Simulation summary

Within HSE06, C3H10Br3HgN (P21/c) is found to have a calculated band gap of 3.8 eV.
the copper zinc gallium sulfide CuZn2GaS4 (I-4, No. 82) (temperature: 300) was studied in Boltzmann equation in r2SCAN+rVV10, where its direction-averaged lattice thermal conductivity κL at 300 K from dispersion-corrected r2SCAN equals 17.5 W/(m·K), its lowest principal lattice thermal conductivity at 300 K from the phonon Boltzmann equation with r2SCAN force constants equals 17.22 W/(m·K), its κL,max/κL,min at 300 K (r2SCAN, BTE) equals 1.03, its average phonon broadening relative to mode frequency at 300 K from the BTE with the r2SCAN functional equals 1.72 % and its fraction of the phonon thermal conductivity carried by interband tunneling at 300 K (r2SCAN BTE) equals 0.85 %.
Within r²SCAN, 2H-molybdenum ditelluride (spin-restricted) is found to have a calculated band gap of 1.1 eV. Experimentally, MoTe2 (2H, P63/mmc) has a band gap of 0.88 eV (300 K, infrared measurement at ambient conditions).
Within r2SCAN+rVV10, the barium platinum silver antimonide Ba2Pt3AgSb4 (P-4m2, No. 115) is found to have a heat of formation of -0.8 eV/atom.